Simulation summary

Task: estimate the r2SCAN result for orthorhombic intermetallic Mn2Ga in Pnma.
Answer: largest spin moment within a sphere 3.61 μB, mean spin splitting in the top 1 eV of filled states 0.061 eV, mean spin splitting in the bottom 1 eV of empty states 0.067 eV, largest spin polarisation of a current 12 % and best other order less best altermagnet 6.1 meV per magnetic atom

Task: estimate the r2SCAN+U result for monoclinic BaCaMnF7 (barium calcium manganese fluoride) in P21/c.
Answer: largest spin moment within a sphere 3.26 μB and best other order less best altermagnet 0.0 meV per magnetic atom

Task: estimate the r2SCAN result for hexagonal intermetallic Hf2Co3Ga in P63/mmc.
Answer: largest spin moment within a sphere 1.43 μB

Q: What does r2SCAN+U give for Rb3CdNi2F9 in P-3m1?
A: The largest spin moment within a sphere is 1.75 μB.

Q: What does r2SCAN+U give for hexagonal La3NpO6Cl3 in P63/m?
A: The largest spin moment within a sphere is 1.04 μB.

Q: What does r2SCAN give for tetragonal Mn8N (manganese nitride) in P42/mnm?
A: The largest spin moment within a sphere is 3.76 μB, the mean spin splitting in the top 1 eV of filled states is 0.058 eV, the mean spin splitting in the bottom 1 eV of empty states is 0.031 eV, the largest spin polarisation of a current is 7 % and the best other order less best altermagnet is 42 meV per magnetic atom.

Task: estimate the r2SCAN+rVV10 result for monoclinic RbCrP2Se4S3 in C2.
Answer: largest spin moment within a sphere 2.77 μB

Q: What does r2SCAN give for Mn3Fe2 in R-3m?
A: The largest spin moment within a sphere is 3.60 μB.

Task: estimate the r2SCAN result for orthorhombic LaNpN3 (lanthanum neptunium nitride) in Pnma.
Answer: largest spin moment within a sphere 1.13 μB, mean spin splitting in the top 1 eV of filled states 0.019 eV, mean spin splitting in the bottom 1 eV of empty states 0.016 eV and best other order less best altermagnet 6.9 meV per magnetic atom

Q: What does r2SCAN give for rhombohedral NaCa3RuO6 (sodium calcium ruthenium oxide) in R-3c?
A: The largest spin moment within a sphere is 1.55 μB, the mean spin splitting in the top 1 eV of filled states is 0.011 eV, the mean spin splitting in the bottom 1 eV of empty states is 0.007 eV and the best other order less best altermagnet is 13 meV per magnetic atom.

Q: What does r2SCAN+U give for monoclinic Ba3YMo2O9 (barium yttrium molybdenum oxide) in Cm?
A: The largest spin moment within a sphere is 1.01 μB.

Task: estimate the r2SCAN result for B27 iron monoboride.
Answer: largest spin moment within a sphere 2.19 μB and best other order less best altermagnet -101 meV per magnetic atom
In the lab, it shows an ordered moment of 1.1 μB (for Fe, 4 K, magnetisation).